Measured properties

CaCrSi4O10 (P4/ncc, Z = 4, diffraction) | experimental | unit-cell volume 823 Å³